DFT (r2SCAN) run on orthorhombic perovskite ScAlO3 finished: lattice parameter along the a axis = 5.223 Å, cell length b = 7.211 Å, lattice parameter c = 4.928 Å [expt.: a = 5.232, b = 7.204, c = 4.937 Å (diffraction, on the paper's own axes)]